DFT results

| Crystal | Symmetry | System | Theory | Remark | Result | measured |
|---|---|---|---|---|---|---|
| fcc Au (110) contact to orthorhombic MgB7 (010), lattice match 2 | - | - | r2SCAN+rVV10 with HSE06 band edges | this method failed a lab check: a barrier's change between two metals on one substrate | Schottky barrier height for electrons 1.52 eV; Schottky barrier height for holes 0.635 eV | - |
| La4AuAl | P21/m | - | r²SCAN | - | real part of the relative permittivity at 633 nm -9.8; ε″(633 nm) 23 | - |
| cubic Hf-Mn-Sn compound HfMn4Sn | F-43m, No. 216 | - | r²SCAN | - | DOS at E_F with SOC 0.69 per eV per atom | - |
| orthorhombic O6 Ra1 Te2 | Cmcm, No. 63 | - | r²SCAN | - | V_zz at the Ra nucleus -20.6 ×10²¹ V/m²; Ra quadrupolar asymmetry parameter η_Q 0.03 | - |
| monoclinic Sr-Pt-Au compound Sr8PtAu2 | C2/m, No. 12 | - | r²SCAN | - | ρλ figure of merit along the worst transport axis 49.6 ×10⁻¹⁶ Ω m² | - |
| orthorhombic Co-Ir compound Co2Ir | Immm, No. 71 | - | r²SCAN | - | stiffness coefficient c44 144 GPa; stiffness coefficient c55 77.3 GPa; stiffness coefficient c66 162 GPa | - |
| ceria (CeO2) | Fm-3m | interstitial Cr | r2SCAN with HSE06 band edges | further charges may be stable | (5+/6+) thermodynamic transition level above the valence band edge 0.07 eV; (5+/6+) thermodynamic transition level below the conduction band edge 3.45 eV; (4+/5+) thermodynamic transition level above the valence band edge 0.61 eV; (4+/5+) thermodynamic transition level below the conduction band edge 2.90 eV; (3+/4+) thermodynamic transition level above the valence band edge 1.54 eV; (3+/4+) thermodynamic transition level below the conduction band edge 1.97 eV | - |
| tetragonal Nb-Ag compound NbAg3 | P4/nmm, No. 129 | - | DFT-LDA | - | DOS within ~0.2 eV of E_F 0.566 states/eV per atom | - |
| rhombohedral silver uranium fluoride AgUF6 | R-3, No. 148 | - | r2SCAN+U | - | valence band effective density of states N_v at room temperature 2.1e+21 per cm³; separation of the two highest valence bands in the VBM spin channel 0.00 eV; energy offset to the valence-band maximum of the other spin channel 0.02 eV | - |
| orthorhombic Mn-Co-Ga compound MnCo2Ga8 | Cmmm, No. 65 | dilute Au solute | r²SCAN | it replaces Ga | solution enthalpy at the solid solubility limit 0.47 eV; volume difference relative to the pure host 3.1 Å³ per solute atom | - |
| Ba3AuIn3Ge2 | P-62m | - | r²SCAN | - | bare intraband plasma frequency ħω_p 2.39 eV; smallest eigenvalue of the unscreened plasma frequency tensor 2.08 eV; lowest bulk plasmon energy 10.50 eV; −Re(ε)/Im(ε) at a wavelength of 633 nm 0.15; solar energy absorption of an opaque layer 42 %; fraction of daylight transmitted by a 10-nm-thick film 22 % | - |
| Ba2FeS3 | Pnma | - | r2SCAN+rVV10 | - | largest phonon frequency in the Brillouin zone 339 cm-1; frequency of the highest longitudinal optical (LO) mode at the Γ point 338 cm-1; DOS-weighted average phonon frequency ω_av 163 cm-1; Debye temperature from the first moment of the phonon density of states 313 K; largest frequency gap in the phonon band structure 15 cm-1; energy of zero-point lattice vibrations 30.3 meV atom⁻¹ | - |
| monoclinic Ga1 S2 Te3 Y6 | C2/m, No. 12 | - | r2SCAN+rVV10 | - | Y 4d projected DOS at the Fermi level (states/eV per Y atom) 0.63; Ga 4s projected DOS at the Fermi level (states/eV per Ga atom) 0.006; Ga 4p projected DOS at the Fermi level (states/eV per Ga atom) 0.21; Te 5s projected DOS at the Fermi level (states/eV per Te atom) 0.005; Te 5p projected DOS at the Fermi level (states/eV per Te atom) 0.093; S 3p projected DOS at the Fermi level (states/eV per S atom) 0.050 | - |
| Ca2(Se2O5)(SeO3) | P-1 | interstitial Li, in the growth that favours it most | r2SCAN with HSE06 band edges | further charges may be stable | defect formation energy at the valence band maximum (q = +1) -1.26 eV; defect formation energy at the valence band maximum (q = 0) 1.54 eV | - |
| orthorhombic rubidium silver selenide RbAgSe4 | P2_12_12_1, No. 19 | iodine incorporated on the selenium sublattice, site 4a at 0.19 0.86 0.1 | r2SCAN+rVV10 with HSE06 band edges | - | FWHM at room temperature of the luminescence from hole capture by a centre of charge -1 0.37 eV | - |
| tetragonal Ta-Ti-Mo compound TaTi2Mo5 | I4/mmm, No. 139 | - | GGA-PBEsol | - | softest optical mode frequency at q = 0 (negative if unstable) 147.8 cm-1; 300 K lattice-scattering resistivity in the basal plane 9.748 μΩ-cm; phonon-limited resistivity along the c axis at room temperature 9.463 μΩ-cm; e-ph coupling constant 0.525; electron mean free path λ (300 K) 6.685 nm | - |
| triclinic potassium lanthanum mercury chloride KLaHg2Cl8 | P-1, No. 2 | - | r2SCAN+rVV10 | - | magnitude of the La quadrupole coupling constant 61.9 MHz; highest ν_NQR(La) 13.2 MHz | - |
| monoclinic Bi2Se3 (dibismuth triselenide) | C2/m, No. 12 | carbon interstitial | r2SCAN+rVV10, against HSE06's band edges | - | E_C − E_D 0.25 eV; deepest defect level measured from the nearest band edge 0.32 eV | - |
| rhombohedral Ag3 F7 Ge1 | R3m, No. 160 | -1.5% uniaxial strain along [11-20] | evGW@r2SCAN | - | computed band-gap energy 4.27 eV | - |
| tetragonal strontium palladium silicide SrPdSi3 | I4mm, No. 107 | - | r²SCAN | metallic, and in good metals electrons carry most of the heat | κ_el at room temperature from the Wiedemann–Franz relation 33 W/mK; bulk/shear modulus ratio 1.99; longitudinal sound velocity 5.60 km s⁻¹; S-wave velocity V_S 3.07 km s⁻¹; Debye-averaged speed of sound 3.42 km s⁻¹; T_D 385 K; κ_ph,min 0.93 W/mK | Debye temperature = 359 K (polycrystal, calorimetric, low-temperature heat capacity) |
| tetragonal ThNBr (thorium nitride bromide) | P4/nmm, No. 129 | oxygen incorporated on the nitrogen sublattice, in the growth that favours it most | r2SCAN+rVV10 with HSE06 band edges | further charges may be stable | defect formation energy at mid-gap -1.56 eV | - |
| orthorhombic yttrium aluminum sulfide YAlS3 | Pnma, No. 62 | - | r²SCAN | - | V/N 19.2 Å³/atom | - |
| monoclinic Y2(CN2)3 (yttrium cyanamide) | C2/m, No. 12 | - | HSE | - | computed band-gap energy 3.56 eV | - |
| ZnSnAsP | I212121 | electrons | r2SCAN with spin–orbit coupling | The undoped crystal's own electrons and holes change the coefficient by 10 μV/K or more up to 10¹⁸ per cm³ at 900 K, and the second set's often at heavier doping and lower temperature too. Those values hang on the gap, and on giving electrons and holes the same relaxation time. r2SCAN usually makes a gap too narrow. HSE06 gives these bands a gap of 1.13 eV | thermoelectric power at 600 K and a carrier density of 1e+18 cm⁻³ -252 uV/K; thermoelectric power at 600 K and a carrier density of 1e+19 cm⁻³ -125 uV/K; thermoelectric power at 600 K and a carrier density of 1e+20 cm⁻³ -135 uV/K | - |
| monoclinic C13H8ClCuN5O | P2_1/m, No. 11 | - | r2SCAN+rVV10 | - | average Bader volume of Cu 11.0 Å^3; average Bader volume of C 8.9 Å^3; average Bader volume of O 17.0 Å^3; average Bader volume of N 13.3 Å^3; average Bader volume of H 5.9 Å^3; average Bader volume of Cl 30.6 Å^3 | - |
| orthorhombic mercury zinc telluride HgZnTe2 | Pmn2_1, No. 31 | at 300 K | r2SCAN+rVV10 | - | phonon thermal conductivity in the a direction inside one 100 nm grain 0.94 W/mK; b-axis κ_ph within one 100 nm crystallite 0.53 W/mK; lattice thermal conductivity along the c axis within a single 100 nm grain 0.62 W/mK | - |
| ScInAl2O6 | P-3m1 | - | r²SCAN | - | V/N 10.6 Å³/atom | - |
| rhombohedral bismuth gallium telluride BiGa2Te2 | R3m, No. 160 | - | HSE06+D3 | - | V/N 30.0 Å³/atom | - |
| Mg2PbZnTe4 | Pm | +1.5% uniaxial strain along [100] | GW (G0W0@PBEsol) | - | computed direct band gap 2.027 eV; 50th-percentile optical transition energy 4.772 eV | - |
| monoclinic KScF4 (potassium scandium tetrafluoride) | C2/m, No. 12 | holes | HSE06 with spin–orbit coupling | The holes are so heavy that they may hop rather than move in bands, which the calculation assumes | largest ratio of power factor to scattering time at room temperature 7.2 ×10¹⁰ W/(m K² s); largest ratio of power factor to scattering time at 600 K 7.0 ×10¹⁰ W/(m K² s); largest ratio of power factor to scattering time at 900 K 6.3 ×10¹⁰ W/(m K² s) | - |
| LuSc5N6 | P-3m1 | - | GGA-PBEsol | - | DOS within ~0.4 eV of E_F 0.045 states/eV per atom; Hill shear modulus 162.3 GPa; polycrystalline Young's modulus (Hill) 386.1 GPa; C11 424.7 GPa; C12 100.3 GPa; C13 97.11 GPa | - |
| orthorhombic Y-Co-Cu compound Y6CoCu5 | Immm, No. 71 | - | MACE-MPA-0 (machine-learned potential) | - | V/N 20.9 Å³/atom | - |